Simulation summary

AlB2-type NbB2 by PBE -> mean atomic volume 9.3 A^3/atom
Li4ZnO3 [#31] by r²SCAN+rVV10 -> mean atomic volume 9.0 A^3/atom
KCO3 [#15] by PBEsol -> mean atomic volume 15.6 A^3/atom [experiment: KCO3 (P21/c): volume 15.33 Å³/atom (diffraction)]
C15 CaPt2 [#227] by PBE -> mean atomic volume 19.2 A^3/atom
TaBO4 [I41/a] by r2SCAN -> mean atomic volume 8.1 A^3/atom [experiment: TaBO4 (I41/amd): volume 8.82 Å³/atom (diffraction)]
Cs2Sn2IBrCl4 [P4/mmm], 1 + 1 superlattice by PET-MAD-S 1.6 (machine-learned potential) -> mean atomic volume 37.5 A^3/atom
LiBeGeO3 [#2] by HSE06 -> mean atomic volume 11.0 A^3/atom
Zr4C3O [#166] by r2SCAN -> mean atomic volume 12.9 A^3/atom
K2CuScF6 [Fm-3m] by r2SCAN -> mean atomic volume 14.8 A^3/atom
BaBi3Fe4O12 [Pm] by r²SCAN+U -> mean atomic volume 13.7 A^3/atom
Co3Fe5 [Cmm2], at 12 GPa by EAM (force field) -> mean atomic volume 10.8 A^3/atom
CaPdH2 [#123] by PBE -> mean atomic volume 12.3 A^3/atom
stillwellite-type LaSiBO5 [#144] by r2SCAN -> mean atomic volume 11.5 A^3/atom [experiment: volume 11.33 Å³/atom (diffraction)]
CaHAsO4·2H2O [Cc] by r²SCAN+rVV10 -> mean atomic volume 9.7 A^3/atom [experiment: volume 10.11 Å³/atom (diffraction)]
Ra2GdWO6 [#187] by r²SCAN+U -> mean atomic volume 16.1 A^3/atom
NaAlSi [#129], at 4 GPa by PET-OMAD-S (machine-learned potential) -> mean atomic volume 18.8 A^3/atom [experiment: NaAlSi (P4/nmm) at ambient pressure: volume 21.03 Å³/atom (diffraction)]